At the HSE06+SOC level, hexagonal Pd2Ge in P-62m shows an undoped Seebeck coefficient at 300 K in the density-of-states scattering model of -3 μV K⁻¹, an undoped Seebeck coefficient at 600 K in the density-of-states scattering model of -5 μV K⁻¹ and an undoped Seebeck coefficient at 900 K in the density-of-states scattering model of -8 μV K⁻¹.
According to r2SCAN shifted to the HSE06 gap, blödite-type Na₂Cd(SO₄)₂·4H₂O has a static index of refraction (electronic only) of 1.53, an optical dielectric constant of 2.34, a refractive index at a wavelength of 589 nm of 1.54, a birefringence Δn at long wavelengths of 0.010, an optical birefringence at 589 nm of 0.011 and an Abbe number of 79.
At the r2SCAN meta-GGA level, LaMn4P12 in Im-3 shows a magnetic moment of 0.3 Bohr magnetons per atom.
According to r2SCAN meta-GGA, GaAl3As4 in P-43m has a me* of 0.17 m_0.
According to r2SCAN+U, Cr₁₄MoO₂₄ in #2 has a calculated band gap of 1.0 eV.
At the HSE06+SOC level, AgAuF₆ in #148 shows an intrinsic electrical conductivity divided by the relaxation time at 900 K of 0.0087 ×10¹⁸ per Ω m s.
According to r2SCAN meta-GGA, BaPdIn in #57 has a free-carrier plasma energy without interband screening of 2.76 eV, a lowest bare plasma energy over all polarisations of 1.24 eV, an energy of the lowest plasmon mode of 9.34 eV, a negative of the ratio of the real to the imaginary part of the permittivity at 633 nm of 0.47, a solar absorptance of an opaque sample of 42 % and a T_vis of a 10 nm film of 34 %.
At the BEEF-vdW level, substitutional gallium on the copper site in SrCu₃O₄ in #223 (1-in-12 replacement) shows a density of electronic states g(E) within roughly 0.4 eV on either side of the Fermi level of 0.410 states/eV per atom.
At the r2SCAN meta-GGA level, Hf on InP(001) shows an interfacial energy of -1.25 J/m2.
At the r2SCAN+rVV10 level, Ba₂AlSe₄ in #11 shows a number of 5p electrons per barium atom in filled states of 6.0, an occupied Ba 5p band centre relative to EF of -12.59 eV, a number of 3p electrons per aluminum atom in filled states of 1.8, a number of 4p electrons per selenium atom in filled states of 5.0 and an occupied Se 4p band centre relative to EF of -2.07 eV.
At the r2SCAN meta-GGA level, Y2InGe2 in Cmmm shows a hyperbolic window width of 0.00 eV and an interband ε2 averaged over 800–2500 nm of 34.
According to r2SCAN meta-GGA, Sc5GeSe5 in C2/m has a volume-normalised absorption cross-section of a small spherical particle in water over 400–700 nm of 11 μm²/μm³ and a volume-normalised absorption cross-section of a small spherical particle in water over 700–1350 nm of 4.8 μm²/μm³.
At the r2SCAN meta-GGA level, Sr₃RhPd in #14 shows an average Bader charge of Sr of 1.20 e, an average Bader charge of Rh of -1.86 e and an average Bader charge of Pd of -1.73 e.
At the r2SCAN meta-GGA level, Zr₂TaRu₆In₃ in #65 shows an average distance from Zr to its 8 nearest neighbors of 2.768 Å.
According to r2SCAN+rVV10, AgGaTe2 in R3m has a Vzz(Ag) of 6.07 ×10²¹ V/m², a quadrupole asymmetry parameter for silver of 0.00, a Vzz(Ga) of -6.48 ×10²¹ V/m², a quadrupole asymmetry parameter for gallium of 0.00, a Ga quadrupolar coupling constant CQ (absolute value) of 26.8 MHz and a highest-frequency Ga NQR line of 13.4 MHz.
According to r2SCAN meta-GGA, Mg₈Ir₂Zn in #12 has a number of 5d electrons per iridium atom in filled states of 8.8, an occupied Ir 5d band centre relative to EF of -2.29 eV, a number of 3d electrons per zinc atom in filled states of 10 and an occupied Zn 3d band centre relative to EF of -7.38 eV.
According to r2SCAN meta-GGA, InSn₄Bi in #12 has a number of 5s electrons per indium atom in filled states of 1.4, an occupied In 5s band centre relative to EF of -4.66 eV, a number of 5p electrons per indium atom in filled states of 1.7, an occupied In 5p band centre relative to EF of -3.78 eV, a number of 5s electrons per tin atom in filled states of 1.6 and an occupied Sn 5s band centre relative to EF of -6.73 eV.
At the r2SCAN+rVV10 level, CuPdSbS3 in P212121 shows a calculated lowest direct bandgap of 0.65 eV.
At the r2SCAN meta-GGA level, Ca8Pt2Sb in C2/m shows a formation energy per atom of -0.7 eV atom⁻¹.
According to r2SCAN+U, ZnNiP₂O₇ in #2 (T = 600 K) has a frequency below which phonons contribute 50% of κL of 63 cm-1 and a frequency below which phonons contribute 90% of κL of 281 cm-1.
According to r2SCAN+rVV10, Ga₂SiTe in #122 has a root-mean-square displacement of gallium along the c axis at 298 K of 0.104 Å, a u_rms,⊥c(Ga, 298 K) of 0.106 Å, a root-mean-square displacement of silicon along the c axis at 298 K of 0.094 Å, a u_rms,⊥c(Si, 298 K) of 0.097 Å, a root-mean-square displacement of tellurium along the c axis at 298 K of 0.095 Å and a u_rms,⊥c(Te, 298 K) of 0.094 Å.
At the r2SCAN+rVV10 level, RbIn₃Br₄ in #65 shows a centre of gravity of the occupied Br 4p states with respect to the top of the valence band of -2.99 eV.
At the HSE06 hybrid DFT level, CaPtSiO₅ in #2 shows a calculated lowest direct bandgap of 2.56 eV.
According to r2SCAN+rVV10 shifted to the HSE06 gap, Cs₂OsBrCl₅ in #107 has a static index of refraction (electronic only) of 1.94, an optical dielectric constant of 3.77, a refractive index at a wavelength of 589 nm of 1.99, a birefringence Δn at long wavelengths of 0.064, an optical birefringence at 589 nm of 0.365 and a direct absorption onset at α = 1 μm⁻¹ of 1.66 eV.
At the r2SCAN with HSE06 band edges level, the silicon self-interstitial in BaSi(PO₄)₂ in #12 shows a number of unpaired electrons (q = +4) of 0.00, a number of unpaired electrons (q = +2) of 0.00, a number of unpaired electrons (q = 0) of 0.00, a number of unpaired electrons (q = -1) of 1 and a number of unpaired electrons (q = -2) of 0.00.
According to r2SCAN meta-GGA, Sr5Ni2Sb in I4/mcm has an electronic density of states N(EF) with SO coupling of 0.67 per eV per atom.
At the the study of a defect (r2SCAN+rVV10, against HSE06's band edges, with one trapped carrier's self-interaction removed) level, substitutional potassium on the zinc site in MgCd₂ZnSe₄ in #82 shows an E_form (mid-gap Fermi level, growth conditions favoring the defect) of 1.98 eV and a defect formation energy at mid-gap on the lowest-energy site under the most favorable growth conditions of 1.98 eV.
According to DFT (PBEsol), LaPt₅Al₂ in #139 has a lowest optical-branch frequency at the BZ center (negative for an imaginary mode) of 67.86 cm-1.
At the r2SCAN meta-GGA level, Au₇GaBi₂ in #115 shows a Re(ε) at 633 nm of -15 and an imaginary permittivity ε″ at 633 nm of 19.
At the SevenNet-0 (machine-learned potential) level, CdSiF₆ in #148 shows a bulk modulus of 26 GPa.
At the r2SCAN+rVV10 level, silver chromium thiophosphate in #13 (remark: not the ground state) shows a cell volume per atom of 20 Å3/atom. Measurements on it find a volume of 20.32 Å³/atom (diffraction).
According to r2SCAN meta-GGA, TlSr2NdCu2O7 in Pmm2 (remark: 4f levels left out) has an energy above the convex hull of 0.0 meV/atom, a volumetric mass density of 7.10 g/cm³, a net magnetisation without the 4f contribution of 0.00 μB per formula unit and an E_form (SOC) of -2.062 eV atom⁻¹.